Calculated properties

| Crystal | Symmetry | Case | Theory | Volume per atom [Å3/atom] | experiment |
|---|---|---|---|---|---|
| Mn₄ZnGaC₂ | No. 187 | - | r2SCAN meta-GGA | 11.4 | - |
| Sn₅GeN₈ | No. 166 | - | AM05 | 12.7 | - |
| LaZr2Si | Cmcm | - | DFT (PBEsol) | 23.5 | - |
| BaGaThN₃ | No. 11 | - | r2SCAN meta-GGA | 18.9 | - |
| Sr3BiO5 | P-1 | - | r2SCAN meta-GGA | 17.2 | - |
| Ir₄Zn₅Ga | No. 12 | - | r2SCAN meta-GGA | 13.6 | - |
| hexagonal diamond silicon | No. 194 | uniaxially strained by -1% along [0001] | r2SCAN meta-GGA | 20.0 | unstrained Si (Fd-3m): volume 20.02 Å³/atom (298 K, diffraction) |
| Zr6PtSb2 | P-62m | - | rev-vdW-DF2 | 21.8 | - |
| antifluorite rubidium oxide | - | - | r2SCANh | 25.4 | volume 25.52 Å³/atom (diffraction) |
| ZrCuAl₅ | No. 123 | - | PET-OMAD-S (machine-learned potential) | 16.4 | - |
| BaCuTeO₆ | No. 162 | - | r2SCAN meta-GGA | 15.4 | - |
| KPHSe₃ | No. 12 | - | r2SCAN+rVV10 | 24.9 | - |
| Pd₁₂Ag₃Sn | No. 123 | - | r2SCAN meta-GGA | 15.6 | - |
| SrLa2AlN | P4/mmm | - | DFT (PBEsol) | 26.1 | - |
| bcc niobium | - | - | PBEsol, at 300 K with vibrations, on the crystal relaxed again in that | 17.6 | volume 18.56 Å³/atom (diffraction) |
| BaSc₂P₂ | No. 164 | - | r2SCAN+rVV10 | 25.7 | - |
| La5Co2Pt | I4/mcm | - | r2SCAN meta-GGA | 25.4 | - |
| Sn4Ge3Pb3 | R3m | - | DFT (PBEsol) | 32.9 | - |
| Nb₁₄WAu | No. 65 | - | r2SCAN meta-GGA | 17.8 | - |
| CoSb₁₆Si₁₅Te₄₈ | No. 146 | - | r2SCAN+rVV10 | 32.1 | - |
| Ba₂CuGa₄Ge₃ | No. 115 | - | r2SCAN meta-GGA | 22.2 | - |
| Lu0.5In1.5Si2O7 | C2/m | random alloy | r2SCAN meta-GGA | 12.1 | - |
| RuPSe | No. 14 | - | r2SCAN meta-GGA | 16.4 | - |
| EuZrS₃ | No. 62 | - | r2SCAN meta-GGA | 22.9 | volume 22.28 Å³/atom (296 K, diffraction) |